First-principles data

BaTiF6 (barium hexafluorotitanate) (No. 166) / PET-OMAD-S (machine-learned potential) / elastic constant C44 16.78 GPa / Poisson's ratio (Voigt–Reuss–Hill average) 0.305 / longitudinal sound velocity v_l (polycrystalline) 4.420 km s⁻¹ / transverse wave speed c_T in a polycrystalline solid 2.339 km s⁻¹ / Debye temperature derived from elastic moduli 321.6 K
Li (lithium) (No. 225) / LDA / elastic constant C44 11.87 GPa / Poisson's ratio (Voigt–Reuss–Hill average) 0.324 [measured: Li (bcc, Im-3m): Poisson's ratio 0.36 (polycrystal, derived from measured elastic moduli)]
CsCl-type HfRu / PBEsol / elastic constant C44 84.72 GPa / Poisson's ratio (Voigt–Reuss–Hill average) 0.292 / longitudinal sound velocity v_l (polycrystalline) 5.017 km s⁻¹ / transverse wave speed c_T in a polycrystalline solid 2.718 km s⁻¹ / Debye temperature derived from elastic moduli 355.2 K
B2 nickel monoaluminide (No. 221) / PBEsol / elastic constant C44 128.6 GPa / Poisson's ratio (Voigt–Reuss–Hill average) 0.302 / longitudinal sound velocity v_l (polycrystalline) 6.789 km s⁻¹ / transverse wave speed c_T in a polycrystalline solid 3.619 km s⁻¹ / Debye temperature derived from elastic moduli 529.9 K [measured: C44 112 GPa (B2, single crystal, 298 K), Poisson's ratio 0.307]
VZrC2 (No. 187) / PET-OMat-S (machine-learned potential) / elastic constant C44 129.4 GPa / Poisson's ratio (Voigt–Reuss–Hill average) 0.350
rhombohedral nickel subsulfide / PET-OMAD-S (machine-learned potential) / elastic constant C44 59.22 GPa / Poisson's ratio (Voigt–Reuss–Hill average) 0.317 / longitudinal sound velocity v_l (polycrystalline) 5.982 km s⁻¹ / transverse wave speed c_T in a polycrystalline solid 3.098 km s⁻¹ / Debye temperature derived from elastic moduli 441.0 K
WIrGe2 (No. 225) / PBEsol / elastic constant C44 48.41 GPa / Drude plasma energy ħω_p averaged over directions 5.636 eV / directionally averaged resistivity–mean free path product 9.579 10⁻¹⁶ Ω m² / Poisson's ratio (Voigt–Reuss–Hill average) 0.364 / longitudinal sound velocity v_l (polycrystalline) 4.648 km s⁻¹ / transverse wave speed c_T in a polycrystalline solid 2.146 km s⁻¹
ScPd3 (Pm-3m), on the lattice of YPd3 / LDA / elastic constant C44 71.87 GPa / Poisson's ratio (Voigt–Reuss–Hill average) 0.300 / longitudinal sound velocity v_l (polycrystalline) 4.539 km s⁻¹ / transverse wave speed c_T in a polycrystalline solid 2.428 km s⁻¹ / Debye temperature derived from elastic moduli 319.2 K
wulfenite (lead molybdate) (No. 88) / PBEsol / elastic constant C44 25.92 GPa / highest Γ-point phonon frequency of the simulation cell 860.1 cm^-1 / Poisson's ratio (Voigt–Reuss–Hill average) 0.341 / longitudinal sound velocity v_l (polycrystalline) 3.990 km s⁻¹ / transverse wave speed c_T in a polycrystalline solid 1.959 km s⁻¹ / Debye temperature derived from elastic moduli 267.4 K [measured: C44 26.7 GPa (wulfenite, 298 K), Poisson's ratio 0.348 (298 K, Hill average from single-crystal elastic constants, ultrasonic pulse), longitudinal speed of sound 3.66 km/s, transverse speed of sound 1.899 km/s (298 K, Hill average from single-crystal elastic constants, ultrasonic pulse), Debye temperature 190 K (scheelite, from elastic constants)]
Rh3Ni (No. 187) / PET-OMAD-S (machine-learned potential) / elastic constant C44 83.71 GPa / Poisson's ratio (Voigt–Reuss–Hill average) 0.316 / longitudinal sound velocity v_l (polycrystalline) 5.975 km s⁻¹ / transverse wave speed c_T in a polycrystalline solid 3.098 km s⁻¹ / Debye temperature derived from elastic moduli 441.2 K
Li2CaPbO4 (I-42m) / MACE-MPA-0 (machine-learned potential) / elastic constant C44 27.62 GPa / Poisson's ratio (Voigt–Reuss–Hill average) 0.363 / longitudinal sound velocity v_l (polycrystalline) 4.123 km s⁻¹ / transverse wave speed c_T in a polycrystalline solid 1.911 km s⁻¹ / Debye temperature derived from elastic moduli 272.2 K
LiGa2 (No. 225) / PBEsol / elastic constant C44 10.06 GPa / Drude plasma energy ħω_p averaged over directions 9.363 eV / directionally averaged resistivity–mean free path product 7.121 10⁻¹⁶ Ω m² / Poisson's ratio (Voigt–Reuss–Hill average) 0.403 / longitudinal sound velocity v_l (polycrystalline) 3.307 km s⁻¹ / transverse wave speed c_T in a polycrystalline solid 1.333 km s⁻¹
Rh (Fm-3m), at 20 GPa / LDA / elastic constant C44 271.8 GPa / Poisson's ratio (Voigt–Reuss–Hill average) 0.276 / longitudinal sound velocity v_l (polycrystalline) 7.226 km s⁻¹ / transverse wave speed c_T in a polycrystalline solid 4.017 km s⁻¹ / Debye temperature derived from elastic moduli 573.5 K [measured: Rh (Fm-3m) at ambient pressure: Poisson's ratio 0.26 (polycrystal, 295 K), longitudinal speed of sound 6190 m/s, transverse speed of sound 3465 m/s (polycrystal, 293 K), Debye temperature 480 K (0 K); Rh (fcc, Fm-3m) at ambient pressure: C44 184 GPa (300 K)]
BeSO4 (beryllium sulfate) (No. 82) / PET-OMAD-S (machine-learned potential) / elastic constant C44 42.19 GPa / Poisson's ratio (Voigt–Reuss–Hill average) 0.090 / longitudinal sound velocity v_l (polycrystalline) 5.733 km s⁻¹ / transverse wave speed c_T in a polycrystalline solid 3.848 km s⁻¹ / Debye temperature derived from elastic moduli 547.5 K
L12 NbRh3 / PBE / elastic constant C44 178.7 GPa / Poisson's ratio (Voigt–Reuss–Hill average) 0.255 / longitudinal sound velocity v_l (polycrystalline) 6.284 km s⁻¹ / transverse wave speed c_T in a polycrystalline solid 3.602 km s⁻¹ / Debye temperature derived from elastic moduli 485.4 K
TaIr2Al (P4/mmm) / MACE-MPA-0 (machine-learned potential) / elastic constant C44 125.9 GPa / Poisson's ratio (Voigt–Reuss–Hill average) 0.301 / longitudinal sound velocity v_l (polycrystalline) 5.154 km s⁻¹ / transverse wave speed c_T in a polycrystalline solid 2.747 km s⁻¹ / Debye temperature derived from elastic moduli 371.4 K
rock-salt magnesium oxide, at 1.5 GPa / PBE / elastic constant C44 145.2 GPa / Poisson's ratio (Voigt–Reuss–Hill average) 0.190 / longitudinal sound velocity v_l (polycrystalline) 9.583 km s⁻¹ / transverse wave speed c_T in a polycrystalline solid 5.926 km s⁻¹ / Debye temperature derived from elastic moduli 919.7 K [measured: MgO (Fm-3m) at ambient pressure: C44 155.8 GPa (293 K), Poisson's ratio 0.18 (295 K, Voigt-Reuss-Hill average of measured elastic constants), Debye temperature 946 K (limit as T approaches 0 K); MgO (periclase, Fm-3m) at ambient pressure: transverse speed of sound 6.041 km/s (298 K, isotropic average from single crystal, ultrasonic interferometry); MgO (rock salt, Fm-3m) at ambient pressure: longitudinal speed of sound 9.696 km/s (293 K, Hill average of single-crystal constants, resonance)]
Ta2NbC3 (No. 164) / PET-OMat-S (machine-learned potential) / elastic constant C44 210.2 GPa
CaCuN (P63/mmc) / PBEsol / elastic constant C44 53.14 GPa / Poisson's ratio (Voigt–Reuss–Hill average) 0.290 / longitudinal sound velocity v_l (polycrystalline) 5.983 km s⁻¹ / transverse wave speed c_T in a polycrystalline solid 3.252 km s⁻¹ / Debye temperature derived from elastic moduli 459.2 K
full-Heusler LiIrGa2 / LDA / elastic constant C44 91.08 GPa / Poisson's ratio (Voigt–Reuss–Hill average) 0.368
W5Mo3 (No. 155) / EAM (force field) / elastic constant C44 147.5 GPa / Poisson's ratio (Voigt–Reuss–Hill average) 0.302 / longitudinal sound velocity v_l (polycrystalline) 5.457 km s⁻¹ / transverse wave speed c_T in a polycrystalline solid 2.905 km s⁻¹ / Debye temperature derived from elastic moduli 378.7 K
TlYS2 (R-3m) / PET-OMAD-S (machine-learned potential) / elastic constant C44 28.25 GPa / Poisson's ratio (Voigt–Reuss–Hill average) 0.267 / longitudinal sound velocity v_l (polycrystalline) 3.830 km s⁻¹ / transverse wave speed c_T in a polycrystalline solid 2.160 km s⁻¹ / Debye temperature derived from elastic moduli 244.6 K
NbAs (niobium arsenide) (No. 109), at 5 GPa / PBEsol / elastic constant C44 96.47 GPa / Poisson's ratio (Voigt–Reuss–Hill average) 0.284 / longitudinal sound velocity v_l (polycrystalline) 6.322 km s⁻¹ / transverse wave speed c_T in a polycrystalline solid 3.474 km s⁻¹ / Debye temperature derived from elastic moduli 451.0 K [measured: NbAs (Weyl semimetal phase, I41md) at ambient pressure: Debye temperature 450 K (single crystal, calorimetric, thermal relaxation calorimetry)]
VGa2 (No. 191) / PBEsol / elastic constant C44 90.02 GPa
rock-salt titanium nitride (No. 225) / LDA / elastic constant C44 177.9 GPa / Poisson's ratio (Voigt–Reuss–Hill average) 0.228 / longitudinal sound velocity v_l (polycrystalline) 10.35 km s⁻¹ / transverse wave speed c_T in a polycrystalline solid 6.143 km s⁻¹ / Debye temperature derived from elastic moduli 970.4 K [measured: C44 163 GPa (cubic), Poisson's ratio 0.23 (298 K), longitudinal speed of sound 9.4 km/s (Brillouin scattering), transverse speed of sound 5.72 km/s (Brillouin scattering), Debye temperature 636 K (B1, calorimetric, computed per mole of metal atoms only, low-temperature specific heat)]
Heusler TiCu2In (Fm-3m) / PBEsol / elastic constant C44 91.35 GPa / Poisson's ratio (Voigt–Reuss–Hill average) 0.330 / longitudinal sound velocity v_l (polycrystalline) 4.995 km s⁻¹ / transverse wave speed c_T in a polycrystalline solid 2.519 km s⁻¹ / Debye temperature derived from elastic moduli 343.6 K
CdZn2Se2Te (No. 156) / Stillinger-Weber (force field) / elastic constant C44 23.27 GPa / Poisson's ratio (Voigt–Reuss–Hill average) 0.304 / longitudinal sound velocity v_l (polycrystalline) 4.229 km s⁻¹ / transverse wave speed c_T in a polycrystalline solid 2.243 km s⁻¹ / Debye temperature derived from elastic moduli 251.4 K
HfNb2N3 (No. 139) / PBEsol / elastic constant C44 70.95 GPa / Poisson's ratio (Voigt–Reuss–Hill average) 0.306 / longitudinal sound velocity v_l (polycrystalline) 6.806 km s⁻¹ / transverse wave speed c_T in a polycrystalline solid 3.600 km s⁻¹ / Debye temperature derived from elastic moduli 541.5 K
Au (gold) (No. 225) / PBE / elastic constant C44 30.20 GPa / Poisson's ratio (Voigt–Reuss–Hill average) 0.432 / longitudinal sound velocity v_l (polycrystalline) 3.083 km s⁻¹ / transverse wave speed c_T in a polycrystalline solid 1.064 km s⁻¹ / Debye temperature derived from elastic moduli 137.8 K [measured: C44 42 GPa (fcc), Poisson's ratio 0.423, longitudinal speed of sound 3240 m/s, or 3.24 km/s (293 K, hard-drawn), transverse speed of sound 1.2 km/s (polycrystal, 295 K), Debye temperature 170 K (fcc)]
Rb2KVO8 (No. 121) / MACE-MPA-0 (machine-learned potential) / elastic constant C44 12.36 GPa / Poisson's ratio (Voigt–Reuss–Hill average) 0.331 / longitudinal sound velocity v_l (polycrystalline) 3.934 km s⁻¹ / transverse wave speed c_T in a polycrystalline solid 1.977 km s⁻¹ / Debye temperature derived from elastic moduli 259.1 K
In3AlAs4 (No. 115) / PET-OMAD-S (machine-learned potential) / elastic constant C44 34.81 GPa / Poisson's ratio (Voigt–Reuss–Hill average) 0.296 / empirically predicted hardness H_V 3.910 GPa / longitudinal sound velocity v_l (polycrystalline) 4.149 km s⁻¹ / transverse wave speed c_T in a polycrystalline solid 2.232 km s⁻¹ / Debye temperature derived from elastic moduli 247.9 K
Sc6AlN7 (No. 166) / PET-OMAD-S+D3(BJ) (machine-learned potential) / elastic constant C44 165.7 GPa / Poisson's ratio (Voigt–Reuss–Hill average) 0.197 / longitudinal sound velocity v_l (polycrystalline) 10.02 km s⁻¹ / transverse wave speed c_T in a polycrystalline solid 6.155 km s⁻¹ / Debye temperature derived from elastic moduli 924.8 K